First-principles data

With r²SCAN+U, we obtain for Fr₃NiCl₅ (space group Cmcm, no. 63) a V/N of 36.0 Å^3/atom. With an optimally tuned hybrid with spin-orbit coupling, we obtain for Ag₂SrSiS₄ (space group I-42m, no. 121) a computed band gap of 2.24 eV. Measurements on it find a band gap of 2.08 eV (tetragonal Ag2BaGeS4 type, powder, diffuse reflectance). With r²SCAN+rVV10, we obtain for LaSeBr (space group Pbca, no. 61) a mass per unit volume of 5.24 g cm⁻³ and a crystal binding energy relative to isolated atoms of 5.11 eV atom⁻¹. Calculations on InAl₂N₃ (space group P-3m1, no. 164) (at the lattice parameters of GaAl₂N₃) with PBEsol yield a mean nearest-neighbor separation of 2.018 angstrom and an average In-site bond length (6 nearest neighbors) of 2.187 angstrom. Calculations on AgCuWSe₄ (space group I222, no. 23) with r²SCAN+D4 yield a closest approach in energy of the top valence band to the next lower band around the VBM of 0.11 eV, a m_h* along the lightest direction of 0.59 m₀, a hole effective mass in the heaviest direction of 45.21 m₀, a splitting between the top two valence bands at the VBM of 0.15 eV, a maximum-to-minimum intralayer m_h* ratio of 1.6 and a smallest effective mass of holes parallel to the layers of 0.59 m₀. With r²SCAN+rVV10, we obtain for Li₃InBr₆ (space group C2/c, no. 15) a total magnetic moment per atom of 0.00 μ_B/atom. With r²SCAN, we obtain for α-MgSO₄ a mass per unit volume of 3.02 g cm⁻³, an energy relative to the most stable decomposition products of -79 meV/atom and a crystal binding energy relative to isolated atoms of 4.79 eV atom⁻¹. In experiments on it, the density is 2.96 g/cm³ (orthorhombic). In experiments on MgSO4 (phase not stated), the cohesive energy is 2708.1 kJ/mol, or 4.6779 eV per atom (enthalpy of atomisation at 298 K). With VASP (PBEsol with hybrid band edges), we obtain for CuI:Li (N_Li = 10^15.1 cm⁻³, T_growth = 350 °C, anion share = 0.9) a common logarithm of the number of holes per cubic centimeter of 19.34, an acceptor ionization energy of 0.150 eV, a log10 of the solid solubility limit in atoms/cm³ of 21.44 and a supersaturation Δμ of -0.784 eV. With an independent-particle absorption spectrum (r²SCAN, shifted to HSE06's gap), we obtain for RbInClF₃ (space group Cmcm, no. 63) a birefringence at 589 nm of 0.099, a refractive index at 589 nm of 1.54 and a computed absorption onset relative to the band gap of 0.42 eV. With r²SCAN+rVV10, we obtain for K₂P₂S₆ (space group Immm, no. 71) a mass per unit volume of 2.19 g cm⁻³, an energy relative to the most stable decomposition products of -46 meV/atom and a crystal binding energy relative to isolated atoms of 3.54 eV atom⁻¹. Calculations on LiBaInSb₂ (space group P3m1, no. 156) (treated as non-magnetic) with r²SCAN yield a V/N of 32.5 Å^3/atom. Calculations on ThCO4 (space group I41/amd) (temperature: 600) with r²SCAN yield a highest principal lattice thermal conductivity (LTC) at 600 K from an r2SCAN phonon BTE calculation of 8.38 W/mK, a mean κ_lat at 600 K with no phonon–isotope scattering (r2SCAN phonon BTE) of 6.30 W/mK, a four-phonon contribution to the total scattering rate of heat-carrying phonons at 600 K (BTE, r2SCAN) of 11 % and a Λ_50 at 600 K (phonon BTE, r2SCAN) of 18.7 nm. With r²SCAN, we obtain for RbBeVS₄ (space group I-4, no. 82) a mass per unit volume of 2.62 g cm⁻³, an energy relative to the most stable decomposition products of 23 meV/atom and a crystal binding energy relative to isolated atoms of 4.17 eV atom⁻¹. With r²SCAN+U, with Eu²⁺ and U = 5 eV, we obtain for EuNi₄Cu (space group Cmmm, no. 65) a position of the lowest unoccupied 4f level (r2SCAN+U) of 8.9 eV and a highest filled 4f level in r2SCAN+U of -0.7 eV. With r²SCAN, we obtain for ZrCo₂Be₂ (space group C2/m, no. 12) a mass per unit volume of 6.31 g cm⁻³, a crystal binding energy relative to isolated atoms of 4.71 eV atom⁻¹ and a DOS at E_F of 0.384 per eV per atom. Calculations on AlB2-type TaB2 (space group P6/mmm) with PBEsol yield a density of states N(E) averaged over approximately E_F ± 0.2 eV of 0.322 states/eV per atom, a ⟨v_F⟩ of 8.893 10⁵ m/s, an isotropically averaged Drude plasma energy of 9.227 eV, an ab-plane unscreened plasma frequency of 9.114 eV, a Drude plasma frequency for light polarized along c of 9.450 eV and a product of resistivity and electron mean free path, averaged over directions of 5.703 10⁻¹⁶ Ω m². With r²SCAN+D4, we obtain for GaSb-I (pressure: 6 GPa) a V/N of 26.1 Å^3/atom. With LDA, we obtain for an ultrathin sheet of MgPbO₂ (space group P4mm, no. 99) (2L) an energy of cleavage of 0.29 J/m². Calculations on NiPtZn₂ (space group I4/mmm, no. 139) with r²SCAN yield a formation energy of -0.46 eV atom⁻¹. Calculations on RuPtIr2Co2 (space group Pm) (1 + 1 superlattice) with LDA yield a mean interatomic distance between ruthenium and its 12 nearest neighbouring atoms of 2.635 angstrom and a mean interatomic distance between platinum and its 12 nearest neighbouring atoms of 2.656 angstrom. With HSE06, we obtain for LiAcTeF2 (space group R-3m) a formation energy of -3.03 eV atom⁻¹. With PBEsol, Reuss's bound at 300 K, we obtain for ZrNbSi (space group P4/nmm, no. 129) a Reuss-averaged bulk modulus at 300 K (PBEsol) of 158 GPa. With PBE, we obtain for Mn₂IrPt (space group I4/mmm, no. 139) a largest atomic magnetic moment of 3.24 μB, a saturation magnetic polarisation J_s of 0.00 T, a magnitude of the spin polarisation of the Fermi-level density of states of 0.0 % and a min(E_non-FM) − E_FM of -388 meV per magnetic atom. Calculations on ZrCuSiAs-type LaMnAsO with r²SCAN yield a DOS effective mass of electrons m_de of 8.41 m₀, an electron effective mass in the lightest direction of 2.90 m₀, a heaviest principal electron mass of 13.41 m₀, a splitting between the lowest and next conduction bands at the conduction band minimum of 0.00 eV, a hole density-of-states effective mass of 2.38 m₀ and a m_h* along the lightest direction of 0.49 m₀.